Simulation summary

When SrGaGe [P-6m2] is calculated with r2SCAN, the states at the Fermi level is 0.34 per eV per atom.
We ran strained cells' levels (r2SCAN, without spin-orbit coupling) on TlBiS4 [P4/nbm] (temperature: 900, bands: hse06, carriers: electrons, doping: 19) and found that its electrons' deformation potential is 2.8 eV.
When Y-site vanadium in CaY2O4 [Fd-3m] (site fraction 1/16) is calculated with r2SCANh (remark: doubtful), the computed widest gap near the Fermi level is 2.506 eV.
We ran r2SCAN on BaPdF5 [C2/c] and found that its magnetic moment is 0.00 μB/atom.
When L12 NbRh3 is calculated with MACE-MPA-0 (a learned potential that was trained on PBE), at its own relaxed structure and not DFT's, the formation energy is -0.52 eV/atom.
We ran HSEsol on CaCoAuSiGe [Imm2] ((1,1) superlattice) and found that its magnetic moment is 0.38 μB/atom.
We ran r2SCAN on Fe2SiO4 [C2/m] (remark: the magnetic order is undecided) and found that its largest atomic moment is 3.23 μB and its magnetisation is 0.00 T. In experiments on Fe2SiO4 (Pnma), the ordered moment is 4 μB (for Fe, 4.2 K, Fe II site).
We ran r2SCAN on tetragonal Nb5Ge3 and found that its rms displacement along one axis at 298 K (Nb) is 0.061 Å and its rms displacement along one axis at 298 K (Ge) is 0.066 Å.
We ran r2SCAN on LaBi2IO8 [Cmmm] and found that its electron effective mass is 0.87 m_e.
When β-GaSe [P63/mmc] is calculated with r2SCAN+rVV10, the shear modulus is 19.9 GPa, the Young's modulus is 49.3 GPa, the Poisson ratio is 0.24, the density is 5.02 g/cm³, the hydrostatic bulk modulus is 26.8 GPa and the universal anisotropy index is 3.3. As measured, GaSe (P63/mmc) has a density of 5.03 g/cm³ (hexagonal). As measured, GaSe (P-6m2) has a bulk modulus of 35.5 GPa (synchrotron X-ray diffraction in a diamond anvil cell).
When Rb4Ti2NH2OF15 [P1] is calculated with HSE06, the computed least direct gap is 4.65 eV.
When ZrSiTe [P4/nmm] is calculated with r2SCAN+rVV10, the computed band gap with spin-orbit coupling is 0.00 eV.